Computed values

SiH8 (I-4m2), at 0.5 GPa | DFT (LDA) | computed band gap 5.56 eV
BaCl6NaPu (P-31c) | DFT-HSE06 | computed band gap 3.72 eV
Hf4S6Se4Ti (P3m1) | r2SCAN+D3(BJ) | computed band gap 0.47 eV
AsCdSbZn (P21/c) | DFT-HSE06 | computed band gap 0.59 eV
BaI2 (Fm-3m) | G0W0 with spin-orbit coupling | computed band gap 5.68 eV
EuC2 (I4/mmm), +1% biaxial strain in the (001) plane | DFT-r2SCAN | computed band gap 0.00 eV
H4La4S2SeTe (C2/m), (001) biaxial strain, ε_∥ = +2.4%, ε_⊥ = 0 | TPSSh | computed band gap 2.66 eV
Ba3S6TlU (R-3c) | DFT-HSE06 | computed band gap 2.11 eV
BFe3Ga (C2/m) | DFT-r2SCAN | computed band gap 0.00 eV
BaSb2Zn (P4/nmm), (001) biaxial strain, ε_∥ = +2.4%, ε_⊥ = 0 | HSE12s | computed band gap 0.00 eV
SrZn3Ti4O12 (Im-3) | DFT-HSE06 | computed band gap 3.55 eV
CaCoIrAs2 (I-4m2) | DFT-HSE06 | computed band gap 0.00 eV
Ca6Ga18InLa5O6S36 (P1) | HSEsol | computed band gap 2.42 eV
Ba2O6SnTi (Pmm2) | B3LYP+SOC | computed band gap 4.00 eV
BiI6InK2 (R3) | DFT-HSE06 | computed band gap 1.88 eV
CaCo7Si3 (I4/mmm) | DFT-r2SCAN | computed band gap 0.00 eV
Al2GaN3 (Immm), ε_biax = +0.75% in the (010) plane | evGW0@r2SCAN | computed band gap 4.48 eV [lab value: Al2GaN3 (alloy, P63mc): band gap 4.87 eV (film, optical transmittance and reflectance)]
Co2GeZn2 (P-3m1), [11-20] axis strained uniaxially by -2.4% | DFT-HSE06 | computed band gap 0.00 eV
HfNb (Fd-3m) | HSE12s | computed band gap 0.00 eV [lab value: HfNb (phase not stated): band gap 0 eV (a metal, no gap)]
CaO6Pd2Sr (Amm2) | DFT-HSE06 | computed band gap 2.23 eV
Ba2MnTe3 (Pnma) | DFT-HSE06 | computed band gap 2.09 eV
STa6Te3 (Amm2) | HISS+SOC | computed band gap 0.00 eV
GeS2Sn (Amm2) | DFT-HSE06 | computed band gap 0.80 eV
Cd2GeS4 (I-42m) | HSE06 with spin-orbit coupling | computed band gap 3.11 eV
CdS2Zn (Pmn21) | DFT-HSE06 | computed band gap 2.58 eV
Nb (niobium metal) (Fd-3m) | DFT-HSE06 | computed band gap 0.00 eV [lab value: Nb (Im-3m): band gap 0 eV (a metal, no gap)]
Be2MgS2Se (Cc), +2.4% strain along the [001] axis, no transverse cell relaxation | DFT-HSE06 | computed band gap 3.89 eV
Ca2PdAu (P21/m) | DFT-r2SCAN | computed band gap 0.00 eV
In5S7 (C2/m), (110) face, thickness t = 10.8 Å | MS-B86bl | computed band gap 0.00 eV
Ba4BiO8Sb (Cmmm) | GW (G0W0@r2SCAN) | computed band gap 2.96 eV
Ag2SnWO6 (R3) | DFT-HSE06 | computed band gap 2.79 eV
SSeSi (I212121) | DFT-HSE06 | computed band gap 3.56 eV